At the r2SCAN level, CaIrAsO6 in P-31c shows an Ir 5d electron count per atom (filled states) of 6.3, a VBM-referenced center of mass of the occupied Ir 5d partial DOS of -4.51 eV, an As 4s electron count per atom (filled states) of 0.7, a VBM-referenced center of mass of the occupied As 4s partial DOS of -10.27 eV, an As 4p electron count per atom (filled states) of 1.1 and a VBM-referenced center of mass of the occupied As 4p partial DOS of -6.76 eV. According to r2SCAN, NbV4Ir5 in P4/mmm, no. 123 has a C11 of 519 GPa, a C12 of 96.4 GPa, a C13 of 199 GPa, a C33 of 449 GPa, a C44 of 151 GPa and a C66 of 70.7 GPa. At the r2SCAN level, Ca3PdAl3Si2 in P-62m, no. 189 shows a mean atomic volume of 20 Å³ per atom. According to HSE06, BaLuO6I in P312, no. 149 has a unit-cell parameter a of 5.552 Å, a c of 5.580 Å, a crystal density of 5.966 g/cc, a ⟨d_NN⟩ of 2.009 Å, a minimum first-shell coordination distance d_min of O of 1.877 Å and a longest O bond length in the first coordination shell of 1.877 Å. At the r2SCAN level, YCuAu4Zn2 in R-3m, no. 166 (remark: metallic, and in good metals electrons carry most of the heat) shows a bulk modulus divided by modulus of rigidity of 3.95, a longitudinal elastic wave velocity (v_l) of 3.46 km s⁻¹, a shear-wave speed c_s of 1.51 km s⁻¹, a mean acoustic wave velocity of 1.70 km s⁻¹, a T_Debye of 194 K and a lower limit of lattice thermal conductivity of 0.53 W/(m·K). According to r²SCAN+SOC, PdPS in Pbcn, no. 60 has a spin-splitting energy ΔE (VB) of 0.00 meV, a valence-band spin-splitting coefficient α of 0.00 eV Å, a conduction band spin-splitting energy of 0.00 meV and a spin-splitting coefficient α_CB of 0.00 eV Å. According to r2SCAN, PdPt2Au in R-3m, no. 166 has a Pd local moment of 0.39 Bohr magnetons and a Pt local moment of 0.20 Bohr magnetons. At the MACE-MPA-0 (machine-learned potential) level, Zr2Co in I4/mmm, no. 139 shows a C44 of 37.20 GPa, a frequency of the highest optical mode at Γ in the computed cell of 192.7 1/cm, a ν_H of 0.369, a longitudinal sound velocity v_l (polycrystalline) of 4.874 km s⁻¹, a transverse acoustic velocity v_T in polycrystalline form of 2.219 km s⁻¹ and an elastic Debye temperature θ_D of 281.2 K. When Zr2Co (I4/mcm) is measured, the Debye temperature is 260 K (polycrystal, calorimetric, T^3 term of low-temperature specific heat at 9 T). When Zr2Co (tetragonal CuAl2-type, I4/mcm) is measured, the transverse speed of sound is 1.736 km/s (300 K, ultrasonic sound velocity). According to HSE06, BeHg3S4 in I-42m, no. 121 ((001) plane strained biaxially by +1%) has a calculated E_g^dir of 1.383 eV, an elastic strain energy of 0.995 meV per atom and a mean in-plane stress σ_∥ (positive = tensile) of 0.709 GPa. According to r²SCAN+U, RaSr3Co4O12 in P1, no. 1 has an effective hole mass at 16 degrees from the direction perpendicular to the a–c plane of 3.8 m0, a hole effective mass along [100] of 5.4 m0 and a hole effective mass m_h* at 16° from the (001) normal of 10 m0. At the r²SCAN+rVV10 level, Li2SrZrCl8 in P-1, no. 2 shows a mean atomic volume of 26 Å³ per atom. At the LDA level, RuGaF6 in R-3, no. 148 (remark: doubtful: it includes the strain energy of another functional's geometry) shows a ΔE_f of -2.2 eV atom⁻¹. At the r²SCAN+rVV10 level, K4Ce3PaS8 in R-3m, no. 166 shows a minimum Pa–S interatomic distance of 2.80 Å, a minimum Ce–S interatomic distance of 2.87 Å and a minimum K–S interatomic distance of 3.18 Å. According to PBEsol, TiNbIr2SiGe in P-6m2 (2 + 2 superlattice) has a mean atomic volume of 15 Å³ per atom. According to r²SCAN+U, CuCo3O4 in C2/m, no. 12 has a crystal density of 6.49 g/cc and an energy above the lowest-energy combination of other phases of 36 meV per atom. According to r²SCAN+rVV10, Cd_Al (site 1 of 3) in Sr2MgIn3Al4 in P-4m2, no. 115 (1/16 substitution) has a density of states N(E) averaged over approximately E_F ± 0.4 eV of 0.246 states/eV per atom. According to HSE06, Ag2BiZnF8 in P2/m has an optical dielectric constant of 5.94, an index of refraction (n) of 2.44, a double refraction of 1.911, a sub-gap reflectivity R of 0.175 and an electronic polarizability α_e of 25.1 Å³ per formula unit. At the HSE06+D3 level, a two-dimensional crystal of ordered MoS0.5SeTe0.5 in Cm, no. 8 (2-layer) shows a cleavage energy of 0.3 J m⁻². At the HSE06 level, Cu2CdI4 in I-42m shows a calculated bandgap energy of 2.7 eV. At the r²SCAN+rVV10 level, monoclinic K2TeBr6 shows a one-dimensional rms displacement of K atoms at 0 K of 0.075 Å, a one-dimensional rms displacement of Te atoms at 0 K of 0.042 Å and a one-dimensional rms displacement of Br atoms at 0 K of 0.058 Å. According to PET-MAD-S 1.6 (machine-learned potential), BaMgAu2In2 in P-3m1, no. 164 has a C44 of 14.82 GPa, a ν_H of 0.350, a longitudinal sound velocity v_l (polycrystalline) of 3.159 km s⁻¹, a transverse acoustic velocity v_T in polycrystalline form of 1.518 km s⁻¹ and an elastic Debye temperature θ_D of 172.6 K. At the r²SCAN with HSE06 band edges level, Si_Al in Al4GeO8 in C2/m, no. 12 (4i site at (0.46, 0, 0.29)) (remark: further charges may be stable) shows an unpaired-spin count for q = +1 of 0.00 and an unpaired-spin count for q = 0 of 1. According to r²SCAN+rVV10, TiN(100) [Fm-3m] on a K2O(111) [Fm-3m] substrate has a shortest nearest-neighbour distance across the interface of 2.93 Å and an interfacial dipole energy of 0.936 eV. According to optPBE-vdW, MoFe3B4 in Cc has a total magnetic moment per atom of 0.6 μB/atom. At the HSE06+SOC level, hole carriers in Ag3BiS3 in R3c, no. 161 shows a thermoelectric power at 600 K and a carrier density of 1e+18 cm⁻³ of 495 uV/K, a thermoelectric power at 600 K and a carrier density of 1e+19 cm⁻³ of 299 uV/K and a thermoelectric power at 600 K and a carrier density of 1e+20 cm⁻³ of 126 uV/K. According to r2SCAN, Zr3Mn3Ge2Si in P-62m, no. 189 has a density of states N(E) averaged over approximately E_F ± 0.2 eV of 0.403 states/eV per atom, a spin polarization ratio near the Fermi energy of 22.86 % and a maximum local spin moment of 3.420 Bohr magnetons. At the r2SCAN level, Ta4GeB in P4/mcc, no. 124 shows a Ta 5d electron count per atom (filled states) of 4.0, a mean energy of the filled tantalum 5d states measured from the Fermi level of -2.60 eV, a Ge 4s electron count per atom (filled states) of 1.2, a mean energy of the filled germanium 4s states measured from the Fermi level of -10.11 eV, a Ge 4p electron count per atom (filled states) of 2.9 and a mean energy of the filled germanium 4p states measured from the Fermi level of -4.47 eV. At the r²SCAN with HSE06 band edges level, P vacancy in arsenopyrite-type RhP2 in P21/c (site 4e at 0.34 0.62 0.13, in the growth that favours it most) (remark: further charges may be stable) shows a defect formation enthalpy with the Fermi energy at midgap of 2.50 eV. According to PBEsol, Ca6Y2O in Fm-3m, no. 225 has a K_0 of 26 GPa. At the r²SCAN+rVV10 with HSE06 band edges level, the Pt(110) [Fm-3m]/Ca3WO6(010) [P2_1/c] interface (remark: this method failed a lab check: a barrier's change between two metals on one substrate) shows a barrier height Φ_Bn of 1.66 eV and a barrier height Φ_Bp of 2.96 eV. According to PBEsol, SrCa2Sb2 in P-3m1, no. 164 has an elastic Debye temperature θ_D of 212.7 K. At the HSE06 level, Al3NAs2 in P3m1, no. 156 (lattice parameters set to Ga3NAs2 values) shows a calculated bandgap energy of 0.0 eV.